Crystal; Space group; Case; expt.; Theory; Remark; Result
(010) RhNi₃Si₂ surface; Pmc2₁, #26; 13.8 Å film; -; optPBE-vdW; -; electronic density of states near the Fermi level (within about 0.2 eV) 0.320 states/eV per atom
ScPtZn₂; Fm3̄m, #225; -; -; r2SCAN meta-GGA; -; "Drude plasma energy ħΩ_p 5.40 eV; √⟨v_F²⟩ 7.26 ×10⁵ m/s; ρλ 12.5 ×10⁻¹⁶ Ω m²"
K₂LaBiO₄; P2/m, #10; -; -; r²SCAN shifted to the HSE06 gap; -; "optical absorption edge at 1 μm⁻¹ (direct transitions only) 3.39 eV; calculated optical absorption onset relative to Eg 0.49 eV; optical absorption edge at 10 μm⁻¹ (direct transitions only) 4.65 eV; direct contribution to the absorption coefficient at 589 nm 0.00 per μm; theoretical maximum power conversion efficiency of a 0.5 μm thick solar cell from direct absorption 1.4 %"
Co4Zn5; I4/mmm; -; -; r²SCAN with spin–orbit coupling; -; "m_orb(Co) for M ∥ c 0.065 Bohr magnetons; Co orbital magnetic moment (spin quantization axis along a) 0.071 Bohr magnetons"
CaS₂O₃·6H₂O; P1̄, #2; conduction electrons; -; HSE06 with spin–orbit coupling; -; "Seebeck coefficient S at T = 600 K and doping concentration 1e+18 cm⁻³ -563 μV K⁻¹; Seebeck coefficient S at T = 600 K and doping concentration 1e+19 cm⁻³ -367 μV K⁻¹; Seebeck coefficient S at T = 600 K and doping concentration 1e+20 cm⁻³ -186 μV K⁻¹; Seebeck coefficient S at T = 600 K and doping concentration 1e+21 cm⁻³ -64 μV K⁻¹"
YScGeO₅; C2/c, #15; -; -; r2SCAN meta-GGA; -; crystal density 4.70 g/cc
Ti₂MnIr₂CuAl₂; P4̄m2, #115; -; -; r2SCAN meta-GGA; -; ρλ along the worst axis 22.9 ×10⁻¹⁶ Ω m²
(211) HgIn₂SnAs₄ surface; I4̄2m, #121; -; -; r²SCAN+rVV10; -; γ_surf 0.73 J/m^2
IrGe; Pnma, #62; -; formation enthalpy = -66.2 kJ/mol (by direct synthesis calorimetry); r2SCAN meta-GGA; -; heat of formation -0.34 eV atom⁻¹
double perovskite strontium aluminum tantalate; -; -; -; r2SCAN meta-GGA; -; position of the highest-frequency peak in the oxygen NQR spectrum 0.392 MHz
GeSi7; I-43m; -; -; r2SCAN meta-GGA; -; "crystal density 2.73 g/cc; formation energy ΔEcp relative to the most competing phases 4 meV atom⁻¹; atomisation energy per atom 4.57 eV atom⁻¹"
La₃SbP₂; Immm, #71; -; -; r²SCAN+rVV10; -; "C44 28.4 GPa; C55 68.2 GPa; C66 30.0 GPa"
ordered W₀.₅Mo₀.₅O₃; P2₁/c, #14; -; -; HSE06 hybrid DFT; -; calculated E_gap 1.66 eV
(110) ordered RhIn₀.₅Al₀.₅ surface; Fm3̄m, #225; -; -; RPBE; on (110), C nearest to Rh, O to Al; DFT-RPBE CO₂ dissociation barrier starting from the gas-phase molecule 0.61 eV
Zn₀.₅Mg₀.₅SiP₂; I4̄2d, #122; disordered solid solution; -; r2SCAN meta-GGA; -; cell volume per atom 19.9 Å^3/atom
YNi4Pt; Cmmm; -; -; r2SCAN meta-GGA; -; "imaginary part of the interband dielectric function at 3 eV 13; imaginary part of the interband dielectric function at 5 eV 6.0"